DFT results

With DFT-r2SCAN, we obtain for Ni2AgAl3 (space group P4/mmm) (remark: metallic, and in good metals electrons carry most of the heat) a Wiedemann–Franz electronic thermal conductivity at 300 K of 100 W/m·K, a Pugh's ratio B/G of 2.37, a longitudinal wave velocity of 5.91 km s⁻¹, a S-wave velocity VS of 3.07 km s⁻¹, a Debye sound velocity vD of 3.44 km s⁻¹, a θD of 433 K and a minimum phonon thermal conductivity of 1.2 W/m·K.

Measurements on Na2O2 (P-62m) find a = 6.208, c = 4.46 Å (diffraction). With vdW-DF2, we obtain for Na₂O₂ (space group #189) a lattice parameter along the a axis of 6.266 Å and a c-axis lattice parameter of 4.533 Å.